First-principles data

[r²SCAN] rhombohedral Li3MgNCl2 in R3m: average volume per atom = 14.6 Å3/atom
[PET-OMAD-S (machine-learned potential)] WSiN2 in P3m1: average volume per atom = 10.4 Å3/atom
[RPBE] cubic HfPtSi in F-43m, biaxial ε_∥ = -0.75%, (111) plane: average volume per atom = 19.1 Å3/atom [experiment: unstrained HfPtSi (Pnma): volume 15.91 Å³/atom (diffraction)]
[r2SCAN+rVV10] monoclinic CsHg2ScCl6 in Cm: average volume per atom = 27.2 Å3/atom
[GGA-PBE] cubic KH in Fm-3m: average volume per atom = 23.1 Å3/atom [experiment: volume 23.15 Å³/atom (diffraction)]
[LDA] trigonal Li4Fe4S4Te3Se in P3m1: average volume per atom = 18.1 Å3/atom
[r²SCAN] tetragonal Fe3Cr8S16 in P-4m2: average volume per atom = 18.2 Å3/atom
[GGA-PBEsol] trigonal SiC in P3m1, at a pressure of 5 GPa: average volume per atom = 10.1 Å3/atom [experiment: SiC (24-layer polytype, R3m) at ambient pressure: volume 10.37 Å³/atom (diffraction)]
[GGA-PBEsol] Hg3Pb in Cmmm: average volume per atom = 26.1 Å3/atom
[r²SCAN] hexagonal V2N: average volume per atom = 10.3 Å3/atom
[GGA-PBE] monoclinic Rb3Cu4Se4 in C2/m: average volume per atom = 26.3 Å3/atom
[r2SCAN+rVV10] orthorhombic NaBr·H2O in Pmma: average volume per atom = 15.4 Å3/atom
[rev-vdW-DF2] MoSeTe in P-6m2: average volume per atom = 23.0 Å3/atom
[r2SCAN+rVV10] GaSiSe in R-3m: average volume per atom = 23.2 Å3/atom
[r²SCAN] B2 LuHg: average volume per atom = 23.7 Å3/atom [experiment: volume 23.46 Å³/atom (diffraction)]
[PET-OMAD-S+D3(BJ) (machine-learned potential)] zinc-blende ZnO, biaxial ε_∥ = +1%, (001) plane: average volume per atom = 11.6 Å3/atom [experiment: unstrained ZnO (P63mc): volume 11.90 Å³/atom (293 K, diffraction)]